Crystal, Space group, Case, Theory, Remark, Calculated VBM–CBM gap [eV], measured
BaSrO (Ba content 10.8%), "Fm-3m, cubic", randomly mixed alloy, HSE06 hybrid DFT, -, 4.53, -
Bi2O2Se, "I4/mmm, tetragonal", -0.75% uniaxial strain parallel to [100], OFR2, -, 0.55, -
ordered Cd0.5Zn0.5S, "I-42d, tetragonal", -, N12-SX, -, 2.74, -
CaY2Pt2, P4/mbm, -, r2SCAN meta-GGA, -, 0.00, -
ZnBe2Te3, "Imm2, orthorhombic", -, HSE06 hybrid DFT, -, 2.64, -
defect chalcopyrite HgGa2Te4, "I-4, tetragonal", -, HSE06 hybrid DFT, -, 1.53, -
ZrTi3, Pmm2, -, r2SCAN meta-GGA, -, 0.00, "Ti0.75Zr0.25 (alloy, α (hcp), P63/mmc): band gap = 0 eV (a metal, no gap)"
DyErAg2O4, "P-3m1, trigonal", -, HSE06 hybrid DFT, 4f levels left out, 3.73, -
Rb3HgMn2Cl9, "P-3m1, trigonal", -, HSE06 hybrid DFT, -, 2.80, -
Cu2Pt(NH3)2(CN)6, "P-3m1, trigonal", -, r2SCAN+rVV10, -, 2.45, -
RbLi6NbO6, R-3m, -, r2SCAN meta-GGA, -, 4.22, -
Ta3WTi2C6, "P-3m1, trigonal", "uniaxial ε_[11-20] = +1%, ε⊥ = 0", HSE06 hybrid DFT, -, 0.00, -
InTaO4, Pbcn, -, r2SCAN meta-GGA, -, 3.67, -
(H3O)I·2H2O, "Cc, monoclinic", -, HSE06 hybrid DFT, -, 4.78, -
Li2Th(AsO4)2, P21/c, -, HSE06 hybrid DFT, -, 6.25, -
AgCd2GaSe4, "Cm, monoclinic", "(010) biaxial strain, ε∥ = +2%, ε⊥ = 0", r2SCAN meta-GGA, doubtful: the gap is so narrow that the bands may be crossed or inverted, 0.02, "unstrained AgCd2GaSe4 (phase not stated): band gap = 1.7 eV (293 K, approximate value)"
Ag3NiF6, "P21/c, monoclinic", -, r2SCAN+U, -, 0.29, -
MgAl2Po4, "I-4, tetragonal", -, DD-r2SCANH with spin-orbit coupling, -, 1.28, -
C8H20Cl4CuN2O4, P21/c, -, HSE06 hybrid DFT, -, 2.85, -
BaPtTe, "P63/mmc, hexagonal", -, HSE06 hybrid DFT, -, 0.00, -
Na2SrPbCl6, "R3, rhombohedral", -, r2SCAN+rVV10, -, 4.67, -
Y2ScGaN4, C2, -, mBJ, -, 1.60, -
V2O5, "P63/m, hexagonal", -, HSE06 hybrid DFT, -, 3.63, V2O5 (Pmmn): band gap = 2.4 eV
NiAs-type MgS, "P63/mmc, hexagonal", -, DD-r2SCANH, -, 5.33, -
Zr2Mn12P7, "P-6, hexagonal", -, r2SCAN meta-GGA, -, 0.00, -
ordered ZnSe0.5S0.5, "P-4m2, tetragonal", "(3,3) superlattice", DD-PBE0, -, 2.70, -
W0.5Rh0.5O2, "P42/mnm, tetragonal", randomly mixed alloy, HSE06 hybrid DFT, -, 0.41, -
ScAs, P63/mmc, on the lattice of ScSb, revTPSS, -, 0.00, "unstrained ScAs (Fm-3m): band gap = 0 eV (metallic, no gap)"
La2MnPd4Ge3, "P-4m2, tetragonal", -, r2SCAN meta-GGA, -, 0.00, -
RbErTe2, R-3m, on the lattice of KErTe2, GGA-PBEsol, -, 0.00, -
Sc3Co2Ga, P4/mmm, -1.2% uniaxial strain along [001], HSE06 hybrid DFT, -, 0.00, -
WMoSe2S2, "P-3m1, trigonal", -, r2SCAN+rVV10, -, 0.90, "WMoSe2S2 (alloy, P63/mmc): optical gap = 1.74 eV (nanostructure, UV-Vis absorbance)"